Crystal; Space group; System; Method; Remark; Maximum zone-center phonon frequency (no LO-TO splitting) [cm^-1]; experiment
trigonal Zn2CdMgO4; P3m1, trigonal; -; PBEsol; without LO-TO splitting; 582; -
Zn3MoN4; Pmn21; -1% biaxial strain in the (001) plane; PBEsol; without LO-TO splitting; 843; -
η-carbide Mn3W3C; -; -; r2SCAN; without LO-TO splitting; 708; -
trigonal Zn2Ag2Sr3P4; P-3m1, trigonal; -; HSE06; without LO-TO splitting; 294; -
Co5Al4Ge; P4/mmm; -; PET-OMat-S (machine-learned potential); without LO-TO splitting; 386; -
YPt2Cu; P4/mmm; -; HISS; without LO-TO splitting; 206; -
tetragonal PbSi5C6; P-4m2, tetragonal; -; PET-OMat-S (machine-learned potential); without LO-TO splitting; 867; -
rhombohedral SnRu2Ba; R-3m, rhombohedral; -; r2SCAN; without LO-TO splitting; 237; -
triclinic Cd(H2PO3)2·H2O; P-1, triclinic; -; r2SCAN+rVV10; without LO-TO splitting; 3609; -
beta-tungsten; -; -0.75% biaxial strain in the (001) plane; GFN1-xTB (tight binding); without LO-TO splitting; 402; -
CuAs2O4; P42/mbc; -; rev-vdW-DF2; without LO-TO splitting; 731; highest zone-centre phonon = 810 cm⁻¹ (micro-Raman)
BeAl2SiN4; I-42m; -; SevenNet-0 (machine-learned potential); without LO-TO splitting; 775; -